Calculated properties

[anisotropic Eliashberg theory in PBEsol] Ag2Hg in Immm: superconducting critical temperature Tc (anisotropic Migdal–Eliashberg) = 0.0 K
[r2SCAN's bands with HSE06's correction to the gap (with spin-orbit coupling)] MgZnGeSe4 in I-4, temperature: 300, carriers: holes, doping: 19: calculated Eg^SOC = 2.78 eV
[learned potential, on a structure that it relaxed and DFT didn't] Tm-Ni-Zn-In compound Tm2Ni4ZnIn in Pmm2, no. 25, (001) surface plane: sulfur adsorption energy predicted by a machine-learning interatomic potential on a structure optimised by the potential rather than by DFT = -2.57 eV
[r²SCAN] double perovskite barium iron molybdate: largest local moment = 3.74 Bohr magnetons, volume magnetization μ0M = 0.36 T, magnitude of the spin polarization at the Fermi level = 100 %, FM stabilisation energy against the most favourable competing order = 34 meV per magnetic atom [experiment: ordered moment 4.1 μB (for Fe, 10 K, neutron powder diffraction), saturation moment per atom 0.36 μB (powder, SQUID magnetometry)]
[HSE] tetragonal lanthanum oxyfluoride in P4/nmm, no. 129: cell volume per atom = 16 Å3/atom [experiment: volume 16.32 Å³/atom (diffraction)]
[a learned potential, quasi-harmonic to first order, on a structure that the potential relaxed and DFT didn't] Mo-Zn compound MoZn9 in P-3m1, no. 164: orientationally averaged coefficient of linear thermal expansion α at 300 K from a machine-learned interatomic potential = 18.3 ppm/K, MLIP-predicted mode-averaged Gruneisen parameter at T = 300 K = 1.98, (∂P/∂T)_V at 300 K from a machine-learned interatomic potential = 5.36 MPa/K, MLIP-predicted coefficient of thermal expansion αa at 300 K = 18.0 ppm/K, coefficient of thermal expansion in the b direction at 300 K calculated with a machine learning interatomic potential = 18.0 ppm/K, αc (300 K, MLIP) = 19.0 ppm/K
[HSE] thallium calcium fluoride TlCaF3 in P4/nmm, no. 129: calculated bandgap = 4.6 eV
[PET-OMat-S (machine-learned potential)] MoB4 in Immm, (110) surface, 7.6 Å film: surface energy σ = 1.9 J/m²
[r²SCAN] Hf1 S1 Se1 in R-3m, no. 166: ΔHf = -1.7 eV per atom
[PBE+D3(BJ)] HfZrSe2Te2 in Pm, sheet, 2 layers: cleaving energy = 0.5 J/m²
[r²SCAN] K5NaP2 in P-6m2: net magnetic moment μ = 0.0 μB/atom
[r²SCAN] Cd1 K2 N12 in I-4, no. 82: volumetric mass density = 2.21 g/cc, energy relative to the most stable decomposition products = 244 meV atom⁻¹, cohesion energy = 3.88 eV per atom